rock-salt ScS by PBEsol with the coupling to phonons -> linear specific heat coefficient 4.05 mJ/(mol K²); vs lab value: Sommerfeld coefficient 5.16 mJ/(mol K²) (below 9 K, from the specific heat, on a polycrystal)
PdCo6 intermetallic in C2/m, no. 12 by PBEsol+DMFT -> Sommerfeld coefficient 105.35 mJ/(mol K²)
Nb2TeS3 in Pm, no. 6 by r²SCAN+rVV10 -> S_vib(50 K) 15.6 J/(mol K), S_vib(100 K) 50.4 J/(mol K), S_vib(200 K) 118.8 J/(mol K), S_vib(298 K) 169.8 J/(mol K), S_vib(600 K) 268.2 J/(mol K), S_vib(1000 K) 343.8 J/(mol K)
Ag2Zn2ThSiO12As2 in I41/acd, no. 142 by r²SCAN, harmonic, at constant volume -> molar heat capacity at constant volume at 298 K (harmonic, r²SCAN) 378 J/(mol K)
SrMg2Bi2 intermetallic in P-3m1, no. 164 by r²SCAN+rVV10 -> constant-volume heat capacity at 50 K 55.0 J/(mol K), constant-volume heat capacity at 100 K 91.5 J/(mol K), constant-volume heat capacity at 200 K 114.0 J/(mol K), constant-volume heat capacity at 298 K 119.5 J/(mol K), constant-volume heat capacity at 600 K 123.5 J/(mol K), constant-volume heat capacity at 1000 K 124.0 J/(mol K)
barium nickel sulfide BaNiS3 in P63/mmc, no. 194 by PBEsol+DMFT -> Sommerfeld coefficient 2.855 mJ/(mol K²)
TaCo intermetallic in Pm-3m, no. 221, -2% biaxial strain in the (001) plane by PBEsol+DMFT (remark: not the ground state) -> Sommerfeld coefficient 12.338 mJ/(mol K²)
Sr5Pt2Sn intermetallic in I4/mcm, no. 140 by DFT (r2SCAN) -> distance to the convex hull 0.0 meV atom⁻¹, cohesive energy per atom 3.74 eV/atom, electronic density of states at the Fermi level N(EF) 0.53 per eV per atom, Sommerfeld parameter γ from the bare DOS at EF 10.00 mJ/(mol K²), theoretical density 6.02 g cm⁻³, ΔHf (incl. SOC) -0.763 eV/atom
zirconium cobalt arsenide Zr6CoAs2 in P-62m, no. 189 by DFT (r2SCAN) -> constant-volume heat capacity at 50 K 56.7 J/(mol K), constant-volume heat capacity at 100 K 145.8 J/(mol K), constant-volume heat capacity at 200 K 199.8 J/(mol K), constant-volume heat capacity at 298 K 212.4 J/(mol K), constant-volume heat capacity at 600 K 221.4 J/(mol K), constant-volume heat capacity at 1000 K 223.2 J/(mol K)
YMn5Al7 intermetallic in Cm, no. 8 by DFT (r2SCAN) -> distance to the convex hull 60 meV atom⁻¹, cohesive energy per atom 3.82 eV/atom, electronic density of states at the Fermi level N(EF) 0.55 per eV per atom, Sommerfeld parameter γ from the bare DOS at EF 17.0 mJ/(mol K²), theoretical density 4.52 g cm⁻³
HfWMn in Imma by DFT (r2SCAN) -> distance to the convex hull 64 meV atom⁻¹, cohesive energy per atom 5.97 eV/atom, electronic density of states at the Fermi level N(EF) 0.45 per eV per atom, Sommerfeld parameter γ from the bare DOS at EF 3.21 mJ/(mol K²), theoretical density 14.02 g cm⁻³, ΔHf (incl. SOC) -0.112 eV/atom
barium lanthanum selenide BaLa2Se4 in Cmcm, no. 63 by r²SCAN+rVV10 -> constant-volume heat capacity at 50 K 84.0 J/(mol K), constant-volume heat capacity at 100 K 139.3 J/(mol K), constant-volume heat capacity at 200 K 164.5 J/(mol K), constant-volume heat capacity at 298 K 170.1 J/(mol K), constant-volume heat capacity at 600 K 173.6 J/(mol K), constant-volume heat capacity at 1000 K 174.3 J/(mol K)